First-principles data

Within HSE06 hybrid DFT, the (110) surface plane of tetragonal ZrTi2Nb2N5 (zirconium titanium niobium nitride) (I4mm, no. 107) (film 6.5 angstroms in thickness) is found to have a computed band gap of 0.00 eV.

Within HSE06 hybrid DFT, tetragonal FeSr2O3Br (P4/nmm, no. 129) is found to have a computed band gap of 3.90 eV.

olivine cadmium orthogermanate (r2SCAN-optimized structure) was studied in PBEsol with ACBN0's U's, where its computed band gap equals 3.43 eV. Measurements on it find a band gap of 3.15 eV (indirect).

Within HSE06 hybrid DFT, rhombohedral V-Mo compound V3Mo2 (R-3m, no. 166) ([0001] axis strained by -2.25%, remaining dimensions unchanged) is found to have a computed band gap of 0.00 eV.

Within HSE06 hybrid DFT, monoclinic MgNa4Si2Se6 (C2, no. 5) is found to have a computed band gap of 3.78 eV. Experiment gives it a band gap of 2.85 eV (monoclinic).

Within HSE06 hybrid DFT, monoclinic Sn2PbGeTe4 (Cm, no. 8) is found to have a computed band gap of 0.51 eV.

Within r2SCAN meta-GGA, Cm2B4O9 (P-1) is found to have a computed band gap of 4.25 eV.

monoclinic Sb2AsTe2 (C2/m, no. 12) was studied in rev-vdW-DF2, where its computed band gap equals 0.00 eV.

Within vdW-DF3-opt1, triclinic C34H54Te2 (P-1, no. 2) is found to have a computed band gap of 1.95 eV.

Within r2SCAN-L, trigonal Mo3NbSe7Te (P3m1, no. 156) ((0001) plane strained biaxially by +2%, remaining dimensions unchanged) is found to have a computed band gap of 0.00 eV.

cubic ZrGe (zirconium monogermanide) (F-43m, no. 216) was studied in DFT-LDA (remark: doubtful: the gap is so narrow that the bands may be crossed or inverted), where its computed band gap equals 0.02 eV. When ZrGe (Pnma) is measured, the band gap is 0 eV (metallic, no gap).

chalcopyrite copper aluminum ditelluride was studied in HSE06 hybrid DFT, where its computed band gap equals 2.22 eV. Measurements on it find a band gap of 2.06 eV.

triclinic WOF4 (tungsten oxytetrafluoride) (P-1, no. 2) was studied in PBE+U (remark: it relaxed far from the starting structure), where its computed band gap equals 5.19 eV.

orthorhombic Nb-Co compound NbCo5 (Cmmm, no. 65) was studied in HSE06 hybrid DFT, where its computed band gap equals 0.00 eV.

Within QSGW with the vertex, Bi12TiO20 (I23) (on the r2SCAN structure) is found to have a computed band gap of 4.43 eV. Experimentally, it has a band gap of 3.1 eV (optical absorption edge).

tetragonal Lu-Rh-Ni compound Lu2RhNi (P4/mmm, no. 123) was studied in DFT-LDA, where its computed band gap equals 0.00 eV.

Within HSE06 hybrid DFT, rhombohedral CsK2UF6 (cesium potassium uranium fluoride) (R3, no. 146) is found to have a computed band gap of 1.65 eV.

Within HSE06+D3(BJ), triclinic C32H30O8S2 (P-1, no. 2) (external pressure of 1.5 GPa) (remark: doubtful: the cell isn't fully relaxed) is found to have a computed band gap of 1.23 eV.

trigonal CsRbPaBr6 (cesium rubidium protactinium bromide) (P-31c, no. 163) was studied in r2SCAN+rVV10, where its computed band gap equals 1.27 eV.

Within HSE06 hybrid DFT, KLi2NpI6 (R3) is found to have a computed band gap of 3.58 eV.

RbTlMgCl6 (P312) was studied in HSE06 hybrid DFT, where its computed band gap equals 3.71 eV.

Within r2SCAN meta-GGA, hexagonal NbMnB4 (niobium manganese boride) (P6/mmm, no. 191) is found to have a computed band gap of 0.00 eV.

A (10-10) slab of Zr-Co-Ni-Al compound Zr3CoNi2Al3 (thickness: approx. 12 Å, indexing: ordered cell, substitution: Pt for outermost Ni) was studied in r2SCAN meta-GGA, where its computed band gap equals 0.00 eV.

Within DFT (PBEsol), monoclinic GaInRb2As2O (Cm, no. 8) is found to have a computed band gap of 0.89 eV.